Computed values

[r²SCAN+rVV10] N-terminated Ta2N(11−21) (ε-Fe2N structure)–Cu(001) interface: W_sep = 2.27 J m-2, work of adhesion (limited to the metal's work of cohesion) = 2.27 J m-2, angle of contact = 83 °, interface distance d_int = 1.50 angstrom
[r²SCAN+D3(BJ)] La2PbI2 (#164), neutral antisite Pb on the La sublattice, 35-atom cell: average outward displacement of the defect's nearest neighbors = 0.167 angstrom, maximum host-atom displacement Δr_max = 0.247 angstrom
[r2SCAN] Ba3Pd2Zn4 (#12): Ba-5d N(E_F) per eV per Ba atom = 0.98, Pd-4d N(E_F) per eV per Pd atom = 0.14, Zn-3d N(E_F) per eV per Zn atom = 0.006
[HSE06] K2TeCl4 (#139): calculated direct gap E_g,dir = 3.219 eV
[r2SCAN] SrIrP (#198) (remark: metallic, and in good metals electrons carry most of the heat): Wiedemann–Franz electronic thermal conductivity at 300 K = 18 W/(m·K), K/μ = 3.06, speed of longitudinal sound waves = 4.38 km s⁻¹, transverse acoustic velocity = 2.09 km s⁻¹, average acoustic velocity = 2.35 km s⁻¹, Debye temperature = 253 K, κ_L,min = 0.62 W/(m·K)
[HSE06] rutile MgF2, O dopant on a F site: zero-phonon line energy E_ZPL for capture of a hole by the defect with charge -1 = 5.20 eV, d_FC (hole capture, initial charge state -1) = 1.80 eV, mean phonon energy E_ph for capture of a hole by the -1 charge state = 63 meV, lower-bound Huang-Rhys factor for capture of a hole by the defect with charge -1 = 28.7, classical hole capture barrier (q = -1) = 1.61 eV, PL band maximum ħω_max for radiative capture of a VBM hole in charge state -1 = 3.40 eV
[HSE06] BaSrCaMgSi2O8 (#156): calculated E_gap = 6.64 eV
[r2SCAN] Y2Pt4InSn3 (#115): average net Bader charge per Y atom = 1.82 e, average net Bader charge per Pt atom = -1.40 e, average net Bader charge per In atom = 0.53 e, average net Bader charge per Sn atom = 0.47 e
[r²SCAN+rVV10] C13H8Br3CuN2O (Pc): average net Bader charge per N atom = -1.29 e, average net Bader charge per H atom = 0.17 e, average net Bader charge per Cu atom = 0.57 e, average net Bader charge per C atom = 0.19 e, average net Bader charge per O atom = -1.16 e, average net Bader charge per Br atom = -0.24 e
[PBEsol] VWMoRu (F-43m), (110) surface, 10.8 Å film: E_vac − E_F = 4.88 eV
[r2SCAN] Sc4HfAg3 (P4/mmm): perceptual lightness L* = 72, colour parameter a* = 7, CIELAB b* = 2, C*_ab = 8
[PBEsol] β-MoNi4: cell volume per atom = 11.2 Å³/atom [experimental value: volume 11.66 Å³/atom (diffraction)]
[HISS] MnAu2Ag6 (P-1), -1% uniaxial strain along [100]: calculated E_gap = 0.00 eV
[r2SCAN] VFeRuAl (#216): average phonon frequency = 263 cm⁻¹, Debye temperature from the mean phonon frequency = 504 K, maximum phonon gap width Δω_max = 47 cm⁻¹, ZPE = 48.8 meV/atom, heat capacity per unit mass at constant volume and 298 K = 0.369 kJ/(kg K)
[r²SCAN+rVV10] Bi2Ta3S6 (#193): net spin moment = 0.00 Bohr magnetons per atom
[r²SCAN+rVV10] C18H12CuN2O2 (#14): cell volume per atom = 9.3 Å³/atom